| formula | symmetry | system | theory | volume [Å³/atom] | experiment |
|---|---|---|---|---|---|
| Cu₂Ag | Cmcm | - | MACE-MPA-0 (machine-learned potential) | 14.1 | - |
| SiSn | P6₃mc | - | MS-PBEl | 27.6 | - |
| Ga₂Ba₂Ge₂P | C2/m | - | DFT (r2SCAN) | 25.6 | - |
| SnSi7 | R3 | +1.5% biaxial strain in the (0001) plane | MS2 | 19.8 | - |
| Rh₄Sc₃Si₄ | Immm | - | DFT (r2SCAN) | 15.5 | - |
| NpO₅P | Pnma | - | DFT (r2SCAN) | 14.8 | - |
| Ti₂Mg₂CaO₇ | Cmc2₁ | - | DFT (r2SCAN) | 10.6 | - |
| GaCuIrMn | F4̄3m | - | DFT (r2SCAN) | 13.5 | - |
| NiAs-type scandium monotelluride | P6₃/mmc | - | r2SCAN+SOC | 25.6 | - |
| Mo3Sb | Pm-3n | - | DFT (PBEsol) | 16.2 | - |
| alpha-NiMoO4 | C2/m | - | hybrid DFT (HSE06) | 12.2 | - |
| Mg3ZnV2O8 | R-3m | -2.4% uniaxial strain along [0001] | DFT (PBEsol) | 10.3 | - |
| La₅Na₃Cl₁₈ | P6̄ | - | r2SCAN+rVV10 | 24.6 | - |
| FeCo3Ge | R-3m | - | DFT (r2SCAN) | 11.4 | - |
| C₁₄H₁₂N₂O₄ | P1̄ | - | rVV10 | 9.2 | volume 9.71 Å³/atom (173 K, diffraction) |
| ScYLi₂I₈ | C2/m | - | PET-OMat-S+D3(BJ) (machine-learned potential) | 34.6 | - |